Calculated properties

HSE06 hybrid DFT predicts that As on S's site in BaS3 [P-421m] (site 2c at 0 0.5 0.21) has a transition level above valence band (+1/0) of 0.41 eV, a transition level below conduction band (+1/0) of 2.07 eV, a transition level above valence band (0/-1) of 1.27 eV and a transition level below conduction band (0/-1) of 1.20 eV.
r2SCAN+rVV10 predicts that CaF₂ (111) covered by NaF (100) has a work of separation of 0.492 J/m², a shortest distance across of 2.23 Å and an interface dipole of -1.09 eV.
r2SCAN+rVV10 with HSE06 band edges predicts that Se vacancy in Mg2CdSeS2 [Cmc21] (in the growth that favours it most) has a formation energy with Fermi level in mid gap of 1.93 eV.
Experiment gives Pb3O4 (P42/mbc) a volume of 18.20 Å³/atom (293 K, diffraction). HSE06 hybrid DFT predicts that Pb₃O₄ [Pbam, orthorhombic] has a volume of 17 Å³/atom.
r2SCAN+rVV10 predicts that CsRb₂PuI₈ [P2/m, monoclinic] has a formation energy of -1.4 eV/atom.
MS1 gives VCr2InB4 [Pmmm] a volume of 10 Å³/atom.
r2SCAN+rVV10 gives chalcopyrite LiAlTe₂ (at T = 300 K) a cubic forces at classical thermal displacements percent of harmonic of 21, a four phonon percent of heat carrying phonons scattering of 15 and a tunnelling percent of conductivity of 2.
r2SCAN meta-GGA gives ZrAu₂ [I4/mmm, tetragonal] a volume of 19 Å³/atom.
r2SCAN+rVV10 predicts that LiClF [P-1, triclinic] has an energy above hull of 108 meV/atom, a cohesive energy of 3.37 eV/atom and a density of 2.08 g/cm³.
r2SCAN+rVV10 gives LiCaSbCl₆ [P-31c, trigonal] an energy above hull of 55 meV/atom, a cohesive energy of 3.45 eV/atom, a density of 2.85 g/cm³ and a formation energy with spin-orbit coupling of -1.837 eV/atom.
RPBE predicts that the (0001) surface of PdPtCu [P3m1] (slab: large) has an adsorption energy of O by RPBE of 1.75 eV, an adsorption energy of OH by RPBE of 1.14 eV and an adsorption energy of O less that of OH by RPBE of 0.61 eV.
r2SCAN meta-GGA predicts that Hf2Ni3Cu4 [C2/m] has a states at the Fermi level per eV per atom of its element (Hf 5d) of 0.51, a states at the Fermi level per eV per atom of its element (Ni 3d) of 0.35 and a states at the Fermi level per eV per atom of its element (Cu 3d) of 0.084.
r2SCAN meta-GGA gives ordered Mg₀.₂₅Zn₀.₇₅O [Cm, monoclinic] (at T = 600 K) a cubic forces at classical thermal displacements percent of harmonic of 30, a four phonon percent of heat carrying phonons scattering of 16 and a tunnelling percent of conductivity of 3.
r2SCAN meta-GGA gives La₂Rh₅ZnB₂ [P4/mbm, tetragonal] a formation energy of -0.6 eV/atom.
HSE06 hybrid DFT predicts that a Sn_As center in Sr₃As₄ [Fdd2, orthorhombic] (on the 16b lattice site at 0.09, 0.5, 0.0) has a transition level above valence band (+1/0) of 0.07 eV, a transition level below conduction band (+1/0) of 1.07 eV, a transition level above valence band (0/-1) of 0.60 eV and a transition level below conduction band (0/-1) of 0.54 eV.
r2SCAN meta-GGA gives Ba₄InBi [C2/c, monoclinic] a field gradient Vzz (In) of 16.7 ×10²¹ V/m², a field gradient's asymmetry (In) of 0.09, a quadrupole coupling size (In) of 311 MHz, a highest NQR line (In) of 51.9 MHz, a field gradient Vzz (Bi) of 15.9 ×10²¹ V/m² and a field gradient's asymmetry (Bi) of 0.41.
r2SCAN meta-GGA predicts that CoIrCuSi [F-43m, cubic] has a states at the Fermi level per eV per atom of its element (Co 3d) of 0.38, a states at the Fermi level per eV per atom of its element (Ir 5d) of 0.25, a states at the Fermi level per eV per atom of its element (Cu 3d) of 0.14 and a states at the Fermi level per eV per atom of its element (Si 3p) of 0.13.
r2SCAN+rVV10 gives a Ru (0001)/LaAlO₃ (10−14) (rhombohedral perovskite structure) stack (remark: this method failed a lab check: a work of adhesion's change between two substrates) a work of separation of 1.47 J/m², a work of adhesion (at most twice the metal's surface energy) of 1.47 J/m² and a contact angle of 123 degrees.
HSE06 hybrid DFT gives S on Si's site in Ac3Si2S8I [C2/c] a transition level above valence band (-2/-4) of 2.59 eV and a transition level below conduction band (-2/-4) of 1.42 eV.
r2SCAN meta-GGA gives YMgPd₆ [P4/mmm, tetragonal] (lattice parameters set to CaMgPd₆ values) a resistivity from phonons at 300 K (in the basal plane) of 18.32 μΩ cm, a resistivity from phonons at 300 K (along c) of 17.84 μΩ cm, an electron-phonon coupling constant λ of 0.389 and an electrons' mean free path at 300 K of 9.179 nm.
DFT-LDA gives a two-dimensional crystal of PdSe₆I₂ [P-1, triclinic] (4-layer stack) a surface ionization energy of 5.7 eV.
r2SCAN meta-GGA gives a-Si₀.₆Y₀.₄OxNy (N/(N+O) = 0.38) (remark: a learned potential made the glass) a formation energy of -2.517 eV/atom.
r2SCAN meta-GGA gives HfAuIn [P6₃mc, hexagonal] an energy of the cheapest swap of two unlike atoms of 1.02 eV.
r2SCAN+U gives Zn₂VO₄ [P4₁22, tetragonal] a mean Bader charge (Zn) of 1.36 e, a mean Bader charge (V) of 2.22 e and a mean Bader charge (O) of -1.23 e.
r2SCAN meta-GGA predicts that SrAu₂Ga₅ [Immm, orthorhombic] has a plasma frequency of 5.17 eV, a rms Fermi velocity of 8.25 ×10⁵ m/s, a resistivity times mean free path of 15.6 ×10⁻¹⁶ Ω m², a lowest plasma frequency of 4.58 eV, a highest plasma frequency of 5.81 eV and a resistivity times mean free path along best axis of 12.4 ×10⁻¹⁶ Ω m².
DFT (PBE) predicts that Dy₅Mn₉As₇ [P-6, hexagonal] (remark: 4f levels left out) has a theoretical gap between filled and empty bands at the mesh's k-points, which can be wider than the band gap (0 if under 0.1 eV) of 0.00 eV.
r2SCAN meta-GGA gives NaAg₂ScCl₆ [R-3, rhombohedral] (uniaxial ε_[1-100] = +2%, ε⊥ = 0) a static dielectric constant of 10.
DFT (PBEsol) predicts that ordered Zr₀.₂₅Ti₀.₇₅Sb₀.₅P₀.₅ [P3m1, trigonal] has a lowest optical phonon at the zone centre (negative if imaginary) of 97.99 cm⁻¹.
r2SCAN+rVV10 gives Ca₂SbS [R-3m, rhombohedral] (remark: elastically unstable) an elastic constant (C11) of 58.6 GPa, an elastic constant (C12) of 51.2 GPa, an elastic constant (C13) of 32.9 GPa, an elastic constant (C33) of 108 GPa, an elastic constant (C44) of 41.4 GPa and an elastic constant (C14) of 18.6 GPa.
PBE+D3 predicts that langasite-type Sr₃Ga₃TaSi₂O₁₄ (remark: of the electrons alone, at long wavelengths) has a refractive index of 1.86 and a birefringence of 0.0702.
HSE06 hybrid DFT predicts that a vacancy of O next to interstitial H in α-Al2O3 [R-3c] has a metastable transition level above valence band (+3/+2) of 3.70 eV, a metastable transition level below conduction band (+3/+2) of 4.40 eV, a metastable transition level above valence band (0/-1) of 6.93 eV, a metastable transition level below conduction band (0/-1) of 1.17 eV, a metastable transition level above valence band (-1/-2) of 7.80 eV and a metastable transition level below conduction band (-1/-2) of 0.30 eV.
HSE06 hybrid DFT gives Y₂Si₃O₃N₄ [P-42₁m, tetragonal] a theoretical least direct gap of 4.80 eV.